First-principles data

Q: What does r2SCAN meta-GGA give for the Y-Pd-In compound Y3Pd4In2 (C2/m)?
A: The nearest neighbours (Pd–Pd) is 2.71 Å, the nearest neighbours (Pd–In) is 2.73 Å and the nearest neighbours (Y–Pd) is 2.82 Å.

Q: What does r2SCAN meta-GGA give for Zr3GeO8 (I-42m)?
A: The highest polar longitudinal frequency is 797 cm-1.

Task: estimate the r2SCAN meta-GGA result for YMoN3 (yttrium molybdenum nitride) (C2/c).
Answer: highest polar longitudinal frequency 1012 cm-1

Task: estimate the r2SCAN+rVV10 result for La4PNSe2 (P2/m).
Answer: elastic constant (C11) 142 GPa, elastic constant (C12) 49.3 GPa, elastic constant (C13) 62.9 GPa, elastic constant (C22) 139 GPa, elastic constant (C23) 63.5 GPa and elastic constant (C33) 133 GPa

Task: estimate the r2SCAN+rVV10 result for the La-Pd-Bi compound La4Pd3Bi8 (P-4m2).
Answer: nearest neighbours (Pd–Bi) 2.73 Å, nearest neighbours (La–Pd) 3.23 Å and nearest neighbours (Bi–Bi) 3.29 Å

Task: estimate the r2SCAN+rVV10 result for Fr2PuSe3 (francium plutonium selenide) (C2/m).
Answer: nearest neighbours (Pu–Se) 2.87 Å and nearest neighbours (Fr–Se) 3.43 Å

Task: estimate the r2SCAN+U result for CrMoO3 (chromium molybdenum oxide) (R3c).
Answer: bulk modulus 212 GPa

Task: estimate the r2SCAN+rVV10 result for Ca4NTe2 (I4/mmm).
Answer: elastic constant (C11) 86.5 GPa, elastic constant (C12) 20.5 GPa, elastic constant (C13) 30.3 GPa, elastic constant (C33) 106 GPa, elastic constant (C44) 16.3 GPa and elastic constant (C66) 32.4 GPa

Task: estimate the r2SCAN+rVV10 result for Cu2MnGaTe4 (I-42m) (at 300 K) (remark: metallic, and in good metals electrons carry most of the heat; the lattice part leaves out scattering by electrons, so may be too high).
Answer: lattice thermal conductivity 7.5 W/(m K), isotopically pure lattice thermal conductivity 7.6 W/(m K), lattice thermal conductivity in 100 nm grains 3.5 W/(m K), lattice thermal diffusivity 5.1 mm²/s, isochoric heat capacity 1.47 MJ/(m³ K) and heat capacity weighted anharmonic linewidth percent of frequency 1.3

Q: What does r2SCAN meta-GGA give for KSbS2 (C2/c) (ε_[010] = +1.5%, uniaxial)?
A: The lowest optical phonon at the zone centre (negative if imaginary) is 49.75 cm⁻¹, the mean lattice thermal conductivity at 300 K is 1.329 W/(m K) and the mean lattice thermal conductivity at 300 K with a single isotope of each element is 1.332 W/(m K).
Experimentally, unstrained KSbS2 (C2/c) has a thermal conductivity of 1.58 W/(m K) (300 K).

Task: estimate the r2SCAN meta-GGA result for cubic Laves phase PuAl2.
Answer: interband ε2 (0.5 eV) 80, interband ε2 (0.75 eV) 53, interband ε2 (1 eV) 38, interband ε2 (1.25 eV) 34, interband ε2 (1.5 eV) 26 and interband ε2 (2 eV) 20

Q: What does r2SCAN meta-GGA give for BiScS3 (bismuth scandium sulfide) (Pnma)?
A: The electronic permittivity is 9.75, the lowest optical vibration at Γ is 28 cm⁻¹ and the highest vibration at Γ, with the longitudinal shift is 367 cm⁻¹.

Task: estimate the r2SCAN+rVV10 result for amorphous silicon germanium aluminum oxide (Ge/(Si+Ge+Al) = 0.15, Al/(Si+Ge+Al) = 0.14) (remark: a learned potential made the glass; this method failed its lab check; its conductivities tend to be low).
Answer: Allen-Feldman thermal conductivity (100 K) 0.439 W/(m K), Allen-Feldman thermal conductivity (150 K) 0.587 W/(m K), Allen-Feldman thermal conductivity (200 K) 0.687 W/(m K), Allen-Feldman thermal conductivity (250 K) 0.759 W/(m K), Allen-Feldman thermal conductivity (400 K) 0.887 W/(m K) and Allen-Feldman thermal conductivity (500 K) 0.934 W/(m K)

Task: estimate the r2SCAN+rVV10 result for the interface between Ga(010) and Al-terminated 211 MAX-type Ti2AlC(0001).
Answer: spacing 2.27 Å

Q: What does r2SCAN+rVV10 give for Cs(110) on top of PtTe(0001)?
A: The work of separation is 0.877 J/m², the shortest distance across is 3.51 Å and the contact potential is -2.62 eV.

Task: estimate the r2SCAN+rVV10 result for KLiPbO2 (potassium lithium lead oxide) (C2/m).
Answer: hole mass (at 19° from the normal to the ab plane) 1.3 m_e, hole mass (along b) 3.2 m_e and hole mass (at 19° from a) 9.0 m_e

Q: What does r2SCAN meta-GGA give for MgMnSc4Te8 (F-43m) (remark: the magnetic order is undecided)?
A: The largest atomic moment is 4.40 μB, the magnetisation is 0.13 T and the lead of parallel spins over the best other order is -3 meV per magnetic atom.

Task: estimate the r2SCAN+rVV10 result for K3Pa2PuSe6 (potassium protactinium plutonium selenide) (C2/m).
Answer: sizes of spin moments (with spin-orbit coupling, Pa) 1.12 μB and sizes of spin moments (with spin-orbit coupling, Pu) 4.94 μB

Task: estimate the r2SCAN meta-GGA result for Si in place of Ga or In at the interface of In0.5Ga0.5P on GaAs(001) (0.78×10¹⁴ per cm²).
Answer: segregation energy (from the interior of GaAs) -0.09 eV and segregation energy (from the interior of In0.5Ga0.5P) 0.07 eV

Q: What does DFT (PBEsol) give for the Ga-Al compound Ga7Al3 (C2/m)?
A: The volume is 17 Å³ per atom.

Task: estimate the SCAN+rVV10 result for NbTe2 (niobium telluride) (P63/mmc).
Answer: formation energy -0.5 eV per atom

Task: estimate the r2SCAN+rVV10 result for BaAgN (barium silver nitride) (C2/m).
Answer: volume 23 Å³ per atom

Task: estimate the r2SCAN meta-GGA result for BaBi4Ti4O15 (barium bismuth titanium oxide) (I4/mmm).
Answer: field gradient Vzz (Ba) 3.07 ×10²¹ V/m², field gradient's asymmetry (Ba) 0.00, quadrupole coupling size (Ba) 17.5 MHz and highest NQR line (Ba) 8.75 MHz

Q: What does r2SCAN meta-GGA give for the (101) surface plane of Ti-Ta-Ni-Al compound Ti2TaNi2Al5 (P4/mbm) (5.3 Å thick layer)?
A: The calculated band gap is 0.0 eV.

Task: estimate the r2SCAN+rVV10 result for Rb2AcUTe4 (P2/m).
Answer: energy above hull 7 meV/atom, cohesive energy 4.19 eV/atom, density 5.79 g/cm³ and formation energy with spin-orbit coupling -1.471 eV/atom

Q: What does r2SCAN meta-GGA give for the Fe-Ni compound FeNi4 (I4/m)?
A: The interband ε2 (0.5 eV) is 64, the interband ε2 (0.75 eV) is 41, the interband ε2 (1 eV) is 32, the interband ε2 (1.25 eV) is 34, the interband ε2 (1.5 eV) is 33 and the interband ε2 (2 eV) is 24.

Task: estimate the r2SCAN+U result for Ba2NiFe10Sn2O22 (P-3m1) (temp. 600 K).
Answer: median free path (heat carriers) 21 nm, median speed (heat carriers) 2.9 km/s and median lifetime (heat carriers) 5.4 ps

Q: What does r2SCAN meta-GGA give for V3SiB4 (Pmmm)?
A: The mean Bader basin volume (V) is 8.5 Å³, the mean Bader basin volume (Si) is 12.3 Å³ and the mean Bader basin volume (B) is 8.2 Å³.

Task: estimate the r2SCAN with spin–orbit coupling result for electrons in MgGe2O5 (C2/c).
Answer: Seebeck coefficient at 300 K (doping 1e+18 per cm³) -349 μV/K, Seebeck coefficient at 300 K (doping 1e+19 per cm³) -164 μV/K and Seebeck coefficient at 300 K (doping 1e+20 per cm³) -46 μV/K

Task: estimate the DFT (PBEsol) result for Ga4BAs3Sb2 (R3m) (remark: without LO-TO splitting).
Answer: highest zone-center phonon 538 cm⁻¹

Q: What does r2SCAN+D3(BJ) give for a sheet of GeAsSe (C2/m) (2 layers)?
A: The cleavage energy is 0.4 J/m².

Q: What does r2SCAN meta-GGA give for MgTiCdGa (Pmmm)?
A: The density of states within about 0.2 eV of the Fermi level is 0.446 states/eV per atom and the mean Fermi velocity is 4.498 10⁵ m/s.